LiZrNiAl [F4̄3m] by r2SCAN => hull distance 0.0 meV per atom, cohesive energy 4.40 eV/atom, mass density 5.31 g/cm^3
YMgPd₄Ga₂ [P4/mmm] by r2SCAN => bare Drude plasma energy 6.04 eV, smallest eigenvalue of the unscreened plasma frequency tensor 5.67 eV, lowest plasmon frequency 12.80 eV, quasi-static Q_LSPR (−ε_1/ε_2) at 633 nm 0.27, solar absorptivity of the opaque material 37 %, light transmittance τ_v of a 10 nm layer 40 %
Cs2NaAsO4 [P21/m], electrons by HSE06+SOC => S at carrier concentration 1e+18 cm⁻³ and T = 600 K -466 μV K⁻¹, S at carrier concentration 1e+19 cm⁻³ and T = 600 K -272 μV K⁻¹, S at carrier concentration 1e+20 cm⁻³ and T = 600 K -105 μV K⁻¹
Ag₂CdGeS₄ [I4̄2m] by HSE06 => atomic volume 23.3 A^3/atom
m-GaTe, I(Te), Wyckoff position 4i (0.04, 0, 0.33) by r2SCAN+rVV10 with HSE06 band edges => transition level ε(+/-) measured from the VBM 1.28 eV, transition level ε(+/-) measured down from the CBM 0.40 eV
CsCu₃Zn₂V₂O₁₀Cl [C2] by r2SCAN => m_h at 8° to [100] 2.6 m₀, hole effective mass m_h* at 8° from the (001) normal 3.3 m₀, effective mass of holes in the b direction 3.5 m₀
Mo(110)/rock salt-type HfN(110) interface by r2SCAN+rVV10 => work of separation (WoS) 4.16 J/m², W_adh (upper limit 2 × metal surface energy) 4.16 J/m², equilibrium wetting angle θ_eq 76.5 deg, equilibrium interfacial distance d_0 2.22 angstrom
La₆Cu₆O₁₇ [P312] by r2SCAN => atomic volume 14.0 A^3/atom
a-In₀.₄Al₀.₃₉Sn₀.₂₁Ox by r2SCAN with HSE06's shift (remark: a learned potential made the glass) => index of refraction (n) for 633 nm light 1.935
Ba3Zn3(TeO6)(PO4)2 [P321] by r2SCAN => electron effective mass m* 0.54 m₀
ZnIn2SnO6 [R3] by HSE06 => calculated min. direct gap 3.002 eV
Mg2GeO4 [Fd-3m] by r2SCAN => atomic volume 10.0 A^3/atom; vs observed: volume = 10.01 Å³/atom (diffraction)
Li₂B₂S₅ [Cmcm] by r2SCAN => static dielectric constant κ 6.0
Ba₂Ca₂Bi₃ [C2/m] by r2SCAN+rVV10 => elastic stiffness constant C46 0.3 GPa
TaTeSe [P3m1] by r2SCAN+rVV10 => exfoliation energy per unit area 24.5 meV/Å^2, exfoliation energy E_exf 91 meV per atom, N(E_F) of the monolayer 0.59 per eV per atom, work function difference ΔΦ between the two faces of the monolayer 0.48 eV, single-layer total magnetization 0.42 μB per formula unit
Ti₂MnIr₂CoAl₂ [P4̄m2] by PBEsol+DMFT => largest lasting magnetic moment of any d shell in the paramagnetic regime 0.563 μ_B, max. d-shell μ_inst 1.950 μ_B
WNbS₂Se₂ [P6̄m2], at the lattice parameters of WVS₂Se₂ by rVV10 => lowest Γ-point phonon frequency excluding acoustic modes (imaginary reported as negative) 24.80 cm-1
auricupride (AuCu₃), Pt(Au), 1 in every 8 substituted by LDA => density of states N(E) averaged over approximately E_F ± 0.4 eV 0.275 states/eV per atom
Zr₃SnB [Cmcm] by r2SCAN => elastic shear modulus 76.1 GPa, Young modulus 189 GPa, negative ratio of transverse to axial strain 0.24, mass density 6.74 g/cm^3, bulk modulus 120 GPa, universal elastic anisotropy (A_U) 0.47
Si₂Se [Cmcm] by optB86b-vdW => E_form -0.15 eV/atom
Al2BiSb [I-42d] by DD-r2SCANH with spin-orbit coupling => calculated bandgap energy 1.02 eV
Au₃Sn₂Ge₂ [C2/m] by PET-OMat-S (machine-learned potential) => VRH shear modulus G 9.49 GPa, isotropic Young's modulus in the Voigt–Reuss–Hill (VRH) scheme 27.04 GPa, Poisson's ratio from the Hill-averaged bulk and shear moduli 0.425, longitudinal sound speed in the polycrystalline material 2.657 km/s, transverse acoustic velocity v_T in polycrystalline form 0.959 km/s, Θ_D (elastic) 115.1 K
Ca₄Rh₂CuZn [P6̄m2] by r2SCAN+rVV10 => mean Bader charge on calcium atoms 1.07 e, mean Bader charge on rhodium atoms -1.63 e, mean Bader charge on copper atoms -0.63 e, mean Bader charge on zinc atoms -0.40 e
K₂FeCl₅·H₂O [Pnma] by r2SCAN+U => DOS effective mass m_d* of the conduction band 23 m₀, effective density of states in the conduction band at 300 K 2.7e+21 cm⁻³, spacing of the two lowest conduction bands in the spin channel of the CBM 0.00 eV, effective mass of holes 7.8 m₀, hole DOS effective mass 6.6 m₀, effective DOS N_v (T = 300 K) 4.3e+20 cm⁻³